r2SCAN+U+rVV10 run on Tl2BaMoCl8 (P2/m) finished: mh* (10° from c*) = 1.2 mₑ, hole effective mass along b = 3.5 mₑ, mh* (10° from a) = 8.1 mₑ
DFT-r2SCAN run on yttrium uranium oxide (Y6UO12) (R-3) finished: O 2p orbital occupancy per atom = 4.8, DOS-weighted average of E − E_VBM over occupied O 2p states = -1.70 eV
DFT-HSE06 run on CdO6SnTe (P312) finished: calculated direct band gap = 3.662 eV
DFT-r2SCAN run on Pd8Si2Te (C2/m) finished: elastic tensor component C11 = 175 GPa, elastic tensor component C12 = 131 GPa, elastic tensor component C13 = 115 GPa, elastic tensor component C22 = 208 GPa, elastic tensor component C23 = 146 GPa, elastic tensor component C33 = 214 GPa
DFT-r2SCAN run on Y2Mn5Co12 intermetallic (R-3m), (10-11) surface plane finished: surface energy γ = 1.8 J m⁻²
DFT-r2SCAN run on ScIn2Ga (P4/mmm) finished: Sc 3d orbital occupancy per atom = 2.0, DOS-weighted average of E − EF over occupied Sc 3d states = -1.89 eV, In 5s orbital occupancy per atom = 1.1, DOS-weighted average of E − EF over occupied In 5s states = -5.84 eV, In 5p orbital occupancy per atom = 2.1, DOS-weighted average of E − EF over occupied In 5p states = -3.72 eV
DFT-r2SCAN run on lanthanum titanium silicide (LaTiSi3) (P63/mmc) finished: mean atoms-in-molecules (AIM) charge on La = 1.51 e, mean atoms-in-molecules (AIM) charge on Ti = 1.21 e, mean atoms-in-molecules (AIM) charge on Si = -0.91 e
r2SCAN+rVV10 shifted to the HSE06 gap run on C5H10ClN3 (P21/c) finished: n∞ = 1.66, electronic contribution to the dielectric constant = 2.76, refractive index at 589 nm = 1.68, double refraction at long wavelengths = 0.137, optical birefringence at 589 nm = 0.147, Vd = 42
DFT-r2SCAN run on OSe2SrV (C2/m) finished: electric field gradient Vzz at Sr = 2.01 ×10²¹ V/m², EFG asymmetry (Sr) = 0.39, absolute value of eQV_zz/h at the strontium nucleus = 14.8 MHz, frequency of the uppermost Sr NQR line = 2.44 MHz, electric field gradient Vzz at O = -2.03 ×10²¹ V/m², EFG asymmetry (O) = 0.12
DFT-r2SCAN run on barium calcium silver fluoride (BaCaAgF7) (P21/c) finished: elastic tensor component C11 = 62.7 GPa, elastic tensor component C12 = 44.8 GPa, elastic tensor component C13 = 34.2 GPa, elastic tensor component C22 = 79.4 GPa, elastic tensor component C23 = 34.7 GPa, elastic tensor component C33 = 86.8 GPa
DFT-r2SCAN run on Y3Ag2Ga (P-3m1) finished: σ_abs/V for a small spherical nanoparticle in water at λ = 400–700 nm = 20 μm²/μm³, σ_abs/V for a small spherical nanoparticle in water at λ = 700–1350 nm = 8.3 μm²/μm³
r2SCAN+rVV10 run on Co(BC4N4)2·2H2O (C2) finished: energy above the ground-state hull = 466 meV per atom, energy of cohesion = 5.37 eV/atom, volumetric mass density = 1.62 g/cc
r2SCAN+SOC run on HfZr2VN4 (P-6m2) finished: mean atomic volume = 11 Å³/atom
DFT-r2SCAN run on Ba2O6TeZn (Fm-3m) finished: formation enthalpy = -2.2 eV/atom
DFT-r2SCAN run on Ti5Mn4Ga (P4/mmm) finished: electric field gradient Vzz at Ga = -2.57 ×10²¹ V/m², EFG asymmetry (Ga) = 0.00, absolute value of eQV_zz/h at the gallium nucleus = 10.6 MHz, frequency of the uppermost Ga NQR line = 5.32 MHz
DFT-r2SCAN run on Ga5Al7O16 (R3m) finished: volumetric mass density = 4.35 g/cc, energy of cohesion = 5.74 eV/atom
r2SCAN+rVV10 run on C7H4FeN2O6 (Pna21) finished: Fe 3d orbital occupancy per atom = 6.1, DOS-weighted average of E − E_VBM over occupied Fe 3d states = -3.56 eV, C 2p orbital occupancy per atom = 2.0, DOS-weighted average of E − E_VBM over occupied C 2p states = -7.05 eV, O 2p orbital occupancy per atom = 4.5, DOS-weighted average of E − E_VBM over occupied O 2p states = -5.72 eV
r2SCAN with spin–orbit coupling run on MnPd9Ag2 intermetallic (P4/mmm) finished: magnetocrystalline anisotropy energy per unit volume = -0.14 MJ/m³, spin-only magnetisation = 0.39 T
PBEsol+DMFT run on PtNi3 (R-3m) finished: largest lasting magnetic moment of any d shell in the paramagnetic regime = 0.437 Bohr magnetons, largest instantaneous d-shell magnetic moment = 1.066 Bohr magnetons, m*/m_band = 2.501
DFT-r2SCAN run on NbAsO4 (Pna21) finished: electric field gradient Vzz at Nb = 15.7 ×10²¹ V/m², EFG asymmetry (Nb) = 0.26, absolute value of eQV_zz/h at the niobium nucleus = 121 MHz, frequency of the uppermost Nb NQR line = 20.1 MHz, electric field gradient Vzz at As = -25.5 ×10²¹ V/m², EFG asymmetry (As) = 0.12
r2SCAN+rVV10 run on Sn(110) [I41/amd] on Ni3P(110) [I-4] finished: interface separation energy = 2.06 J m⁻², shortest interatomic distance across the interface = 2.50 Å, Φ(Sn) − Φ(Ni3P) = -0.33 eV
DFT-r2SCAN run on GaPOSe3 (P1) finished: ε(0) = 8
DFT-r2SCAN run on AgIn2PSe2 (I-4m2), under biaxial strain of +1% in the (001) plane, other dimensions fixed (remark: without LO-TO splitting) finished: highest optical phonon frequency at Γ = 305 cm^-1
PET-OMAD-S (machine-learned potential) run on NbRuRhPt (Pmmm) finished: minimum optical phonon frequency ω_min at the Γ point (imaginary modes negative) = 133.2 cm^-1
DFT-r2SCAN run on cobalt platinum sulfide (CoPt2S4) (Imma) finished: Co 3d projected DOS at the Fermi level (states/eV per Co atom) = 0.47, Pt 5d projected DOS at the Fermi level (states/eV per Pt atom) = 0.46, S 3p projected DOS at the Fermi level (states/eV per S atom) = 0.34
r2SCAN with HSE06 band edges run on chalcopyrite beryllium silicon nitride (I-42d), beryllium self-interstitial (Be(i)), in the growth limit that most favours this defect (remark: further charges may be stable) finished: midgap formation energy = 1.44 eV
r2SCAN with spin–orbit coupling run on hafnium aluminum carbide (HfAl4C4) (P-3m1) (remark: The undoped crystal's own electrons and holes change the coefficient by 10 μV/K or more up to 10²¹ per cm³ at 300 K, up to 10²¹ at 600 K and up to 10²¹ at 900 K, and the second set's often at heavier doping and lower temperature too. Those values, of which some even have their sign reversed, hang on the overlap, and on giving electrons and holes the same relaxation time. r2SCAN can close a real gap) finished: intrinsic σ/τ along the a axis at 300 K = 95 ×10¹⁸ per Ω m s, intrinsic σ/τ along the a axis at 600 K = 98 ×10¹⁸ per Ω m s, intrinsic σ/τ along the a axis at 900 K = 100 ×10¹⁸ per Ω m s
DFT-r2SCAN run on GeO8P2Sr (C2/m) finished: hole mass 31° off the c-axis = 1.4 mₑ, hole effective mass along b = 1.4 mₑ, m* of holes at 31° from the normal to (100) = 22 mₑ
r2SCAN+rVV10 shifted to the HSE06 gap run on C7H8O3 (P-1) finished: n∞ = 1.75, electronic contribution to the dielectric constant = 3.06, refractive index at 589 nm = 1.80, double refraction at long wavelengths = 0.446, optical birefringence at 589 nm = 0.523, Vd = 19
optB88-vdW run on cesium erbium zinc selenide (CsErZnSe3) (Cmcm) (remark: 4f levels left out) finished: calculated energy band gap = 2.1 eV; vs measured: optical gap = 2.56 eV (for the face normal to the 10.9 Å axis, at an unstated temperature, by optical absorption, on a single crystal)
r2SCAN+U run on Li4CoCrO6 (C2) finished: valence-band effective DOS at 300 K = 5.1e+19 per cm³, energy separation to the next valence band of the same spin = 0.43 eV, absolute energy difference between the majority- and minority-spin VBMs = 0.63 eV
r2SCAN+rVV10 shifted to the HSE06 gap run on strontium samarium copper telluride (SrSmCuTe3) (Cmcm) (remark: 4f levels left out) finished: calculated E_onset − Eg = 0.49 eV, energy at which direct absorption first reaches 10 per micrometre = 2.78 eV, direct optical absorption coefficient α at λ = 589 nm = 3.6 per μm, ideal solar conversion efficiency of a 0.5 micron thick PV cell without phonon-assisted absorption = 18.0 %